{"compound": "YbGaSn", "space_group": "P6_3/mmc", "method": "BEEF-vdW", "volume [Å³ per atom]": 26.1}
{"compound": "Ta3NbC4", "space_group": "Pm-3m", "method": "PET-OMAD-S (machine-learned potential)", "volume [Å³ per atom]": 11.0}
{"compound": "LiAlSi", "space_group": "F-43m", "system": "(110) biaxial strain, ε = +2%", "experimental value": "unstrained LiAlSi (F-43m): volume 17.38 Å³/atom (diffraction)", "method": "r2SCAN", "volume [Å³ per atom]": 17.9}
{"compound": "CaRhSi", "space_group": "P4/nmm", "method": "r2SCAN", "volume [Å³ per atom]": 19.5}
{"compound": "NiCu2Al", "space_group": "P2/m", "method": "PET-OMAD-S (machine-learned potential)", "volume [Å³ per atom]": 11.7}
{"compound": "RhTe6Br3", "space_group": "R-3c", "method": "r2SCAN+D4", "volume [Å³ per atom]": 31.3}
{"compound": "lead titanate (PbTiO3)", "space_group": "P4mm", "system": "(001) biaxial strain, ε = +2%", "experimental value": "unstrained PbTiO3 (P4mm): volume 12.63 Å³/atom (diffraction)", "method": "PET-OMAD-S (machine-learned potential)", "volume [Å³ per atom]": 12.6}
{"compound": "Ta4SiP", "space_group": "P4/mcc", "method": "r2SCAN", "volume [Å³ per atom]": 15.7}
{"compound": "NaB2F7", "space_group": "P2_1", "method": "r2SCAN+rVV10", "volume [Å³ per atom]": 13.2}
{"compound": "diamond-cubic germanium", "space_group": "Fd-3m", "experimental value": "volume 22.63 Å³/atom (298 K, diffraction)", "method": "r2SCAN+rVV10", "volume [Å³ per atom]": 22.6}
{"compound": "BaCa3", "space_group": "P4/mmm", "method": "r2SCAN", "volume [Å³ per atom]": 48.5}
{"compound": "K2PtAs2", "space_group": "Cmcm", "method": "r2SCAN+rVV10", "volume [Å³ per atom]": 27.3}
{"compound": "CsScSn2O6", "space_group": "P-31m", "method": "r2SCAN+rVV10", "volume [Å³ per atom]": 18.7}
{"compound": "Ga2SiF6", "space_group": "Fm-3m", "method": "r2SCAN+rVV10", "volume [Å³ per atom]": 14.2}
{"compound": "PtVCl6", "space_group": "R-3", "method": "r2SCAN+U", "volume [Å³ per atom]": 21.3}
{"compound": "Zr5VSb3", "space_group": "P6_3/mcm", "method": "r2SCAN", "volume [Å³ per atom]": 21.3}
{"compound": "Bi2HgO2Se2", "space_group": "P-4m2", "method": "HSE06+D3", "volume [Å³ per atom]": 19.9}
{"compound": "RuRh", "space_group": "R-3m", "method": "r2SCAN", "volume [Å³ per atom]": 13.6}
{"compound": "monoclinic lithium zirconium chloride", "method": "r2SCAN+rVV10", "volume [Å³ per atom]": 22.5}
{"compound": "Ga6S7", "space_group": "P3m1", "method": "PBEsol", "volume [Å³ per atom]": 21.5}
{"compound": "Ca3PCl3 perovskite", "experimental value": "volume 26.22 Å³/atom (diffraction)", "method": "LDA", "volume [Å³ per atom]": 24.3}
{"compound": "D022 NbAl3", "space_group": "I4/mmm", "method": "PBEsol", "volume [Å³ per atom]": 15.7}
{"compound": "hcp calcium", "system": "initial structure: hcp", "experimental value": "Ca (Fm-3m): volume 43.63 Å³/atom (299 K, diffraction)", "method": "MACE-MPA-0 (machine-learned potential)", "volume [Å³ per atom]": 42.5}
{"compound": "Nb6SiTe", "space_group": "Pm-3", "method": "r2SCAN", "volume [Å³ per atom]": 17.4}